First-principles data

Calculations on orthorhombic KLuFeO$_3$ in No. 63 with r2SCAN+U yield a Neel temperature of 8.4 K, a mean-field ordering temperature of 21 K, a Weiss constant θ of -21 K, a magnon bandwidth W of 2.8 meV and a speed of the fastest magnons of 1.4 km s⁻¹.
With r²SCAN, we obtain for monoclinic ZrNbCo$_2$ in No. 11 (remark: The state that began with all its spins parallel has moments of quite other sizes, and lies 32 meV per spin above this order in r2SCAN, which is far less than in the model. So its spins don't follow the model, and none of these values can be relied on) a Neel temperature of 295 K, a mean-field ordering temperature of 386 K and a Weiss constant θ of -167 K.
With r2SCAN+rVV10, we obtain for tetragonal K$_2$TcBr$_5$Cl in No. 107 a Neel temperature of 12 K, a mean-field ordering temperature of 33 K, a Weiss constant θ of -89 K, a magnon bandwidth W of 10 meV and a speed of the fastest magnons of 8.2 km s⁻¹.
With r2SCAN+U, we obtain for triclinic FeS$_2$O$_6$ in No. 2 a Neel temperature of 9.5 K, a mean-field ordering temperature of 16 K, a Weiss constant θ of -13 K, a magnon bandwidth W of 2.5 meV, a speed of the fastest magnons of 1.3 km s⁻¹ and a smallest spin wave velocity of 0.47 km s⁻¹.
With r²SCAN, we obtain for Gd2ReO5 in P4/n a Neel temperature of 3.7 K, a mean-field ordering temperature of 7.9 K, a Weiss constant θ of -9.5 K, a magnon bandwidth W of 0.61 meV and a speed of the fastest magnons of 0.24 km s⁻¹.
With r²SCAN, we obtain for monoclinic CrPaO$_5$ in No. 5 a Neel temperature of 26 K, a mean-field ordering temperature of 41 K, a Weiss constant θ of 24 K, a magnon bandwidth W of 31 meV, a speed of the fastest magnons of 4.9 km s⁻¹ and a smallest spin wave velocity of 2.2 km s⁻¹.
With r2SCAN+U+rVV10, we obtain for trigonal TlGeVI$_6$ in No. 149 a Neel temperature of 181 K, a mean-field ordering temperature of 367 K, a Weiss constant θ of 367 K and a magnon bandwidth W of 142 meV.
Calculations on orthorhombic Na$_2$AgTcF$_8$ in No. 65 with r²SCAN yield a Neel temperature of 48 K, a mean-field ordering temperature of 365 K, a Weiss constant θ of -296 K, a magnon bandwidth W of 177 meV and a speed of the fastest magnons of 12 km s⁻¹.
Calculations on tetragonal MgIrTaO$_6$ in No. 102 with r²SCAN yield a Neel temperature of 88 K, a mean-field ordering temperature of 127 K, a Weiss constant θ of -122 K, a magnon bandwidth W of 38 meV, a speed of the fastest magnons of 17 km s⁻¹ and a smallest spin wave velocity of 9.9 km s⁻¹.
With r2SCAN+U, we obtain for monoclinic SrCoF$_4$ in No. 4 a Neel temperature of 28 K, a mean-field ordering temperature of 82 K, a Weiss constant θ of -83 K, a magnon bandwidth W of 14 meV, a speed of the fastest magnons of 7.6 km s⁻¹ and a smallest spin wave velocity of 0.37 km s⁻¹.
With r²SCAN, we obtain for orthorhombic YFeGe$_2$ in No. 62 a Neel temperature of 680 K, a mean-field ordering temperature of 1080 K, a Weiss constant θ of 665 K, a magnon bandwidth W of 363 meV, a speed of the fastest magnons of 41 km s⁻¹ and a smallest spin wave velocity of 29 km s⁻¹.
Calculations on trigonal AcFePtO$_6$ in No. 149 with r2SCAN+U yield a Neel temperature of 25 K, a mean-field ordering temperature of 35 K, a Weiss constant θ of 26 K, a magnon bandwidth W of 8.6 meV, a speed of the fastest magnons of 1.2 km s⁻¹ and a smallest spin wave velocity of 0.66 km s⁻¹.
Calculations on triclinic In$_2$CrF$_6$ in No. 2 with r2SCAN+U yield a Neel temperature of 2.7 K, a mean-field ordering temperature of 4.8 K, a Weiss constant θ of -2.8 K, a magnon bandwidth W of 0.84 meV, a speed of the fastest magnons of 0.47 km s⁻¹ and a smallest spin wave velocity of 0.08 km s⁻¹.
Calculations on CaMoO3 in P21/c with r²SCAN yield a Neel temperature of 322 K, a mean-field ordering temperature of 399 K, a Weiss constant θ of -183 K, a magnon bandwidth W of 164 meV and a speed of the fastest magnons of 46 km s⁻¹.
Calculations on BaCoNbO5 in C2/c with r2SCAN+U yield a Neel temperature of 41 K, a mean-field ordering temperature of 68 K, a Weiss constant θ of -76 K, a magnon bandwidth W of 8.7 meV, a speed of the fastest magnons of 4.3 km s⁻¹ and a smallest spin wave velocity of 1.9 km s⁻¹.
With r2SCAN+U, we obtain for CrTa2O6 in P21/c a Neel temperature of 29 K, a mean-field ordering temperature of 38 K, a Weiss constant θ of 12 K, a magnon bandwidth W of 7.3 meV, a speed of the fastest magnons of 1.7 km s⁻¹ and a smallest spin wave velocity of 1.0 km s⁻¹. In the lab, CrTa2O6 (P21/c) shows a Néel temperature of 10.3 K (by neutron diffraction, on a powder) and a Curie-Weiss temperature of -30 K (from the magnetic susceptibility, on a powder).
Calculations on La2FePt3Si4 in P-4m2 with r²SCAN yield a Neel temperature of 217 K, a mean-field ordering temperature of 372 K and a magnon bandwidth W of 81 meV.
With r²SCAN, we obtain for monoclinic Ag$_2$HgRuF$_8$ in No. 10 a Neel temperature of 4.6 K, a mean-field ordering temperature of 6.9 K, a Weiss constant θ of -1.2 K, a magnon bandwidth W of 2.5 meV, a speed of the fastest magnons of 1.1 km s⁻¹ and a smallest spin wave velocity of 0.40 km s⁻¹.
Calculations on triclinic CsReH$_2$Cl$_8$ in No. 2 with r2SCAN+rVV10 yield a Neel temperature of 20 K, a mean-field ordering temperature of 71 K, a Weiss constant θ of 61 K, a magnon bandwidth W of 36 meV, a speed of the fastest magnons of 4.3 km s⁻¹ and a smallest spin wave velocity of 0.31 km s⁻¹.
Calculations on monoclinic SrBi$_2$IrO$_6$ in No. 14 with r²SCAN yield a Neel temperature of 17 K, a mean-field ordering temperature of 24 K, a Weiss constant θ of 7.0 K, a magnon bandwidth W of 20 meV, a speed of the fastest magnons of 5.2 km s⁻¹ and a smallest spin wave velocity of 2.6 km s⁻¹.
With r²SCAN, we obtain for tetragonal Ag$_2$FeGeS$_4$ in No. 121 a Neel temperature of 13 K, a mean-field ordering temperature of 30 K and a Weiss constant θ of -55 K.
With r²SCAN, we obtain for Li6FeN4 in P42/nmc a Neel temperature of 16 K, a mean-field ordering temperature of 21 K, a Weiss constant θ of -21 K, a magnon bandwidth W of 6.0 meV, a speed of the fastest magnons of 2.8 km s⁻¹ and a smallest spin wave velocity of 1.7 km s⁻¹.
With r²SCAN, we obtain for orthorhombic LiGd$_4$AuO$_8$ in No. 65 a Neel temperature of 8.9 K, a mean-field ordering temperature of 15 K, a Weiss constant θ of -21 K, a magnon bandwidth W of 1.1 meV and a speed of the fastest magnons of 0.32 km s⁻¹.
Calculations on tetragonal ZnMnGa$_4$S$_8$ in No. 81 with r²SCAN yield a Neel temperature of 12 K, a mean-field ordering temperature of 22 K, a Weiss constant θ of -31 K, a magnon bandwidth W of 2.8 meV, a speed of the fastest magnons of 2.2 km s⁻¹ and a smallest spin wave velocity of 0.49 km s⁻¹.
With r²SCAN, we obtain for cubic V$_6$CrCo in No. 200 a Neel temperature of 109 K, a mean-field ordering temperature of 170 K, a Weiss constant θ of 136 K, a magnon bandwidth W of 151 meV, a speed of the fastest magnons of 19 km s⁻¹ and a smallest spin wave velocity of 15 km s⁻¹.
Calculations on CsCoScSe3 in Cmcm with r²SCAN yield a Neel temperature of 103 K, a mean-field ordering temperature of 219 K, a Weiss constant θ of -224 K, a magnon bandwidth W of 44 meV and a speed of the fastest magnons of 26 km s⁻¹.
With r2SCAN+U, we obtain for FeSc2SnO6 in P1 a Neel temperature of 3.3 K, a mean-field ordering temperature of 4.9 K, a Weiss constant θ of -0.24 K, a magnon bandwidth W of 0.87 meV, a speed of the fastest magnons of 0.31 km s⁻¹ and a smallest spin wave velocity of 0.07 km s⁻¹.
Calculations on monoclinic MgMn$_2$Br$_6$ in No. 12 with r2SCAN+U+rVV10 yield a Neel temperature of 6.6 K, a mean-field ordering temperature of 12 K and a Weiss constant θ of 4.0 K.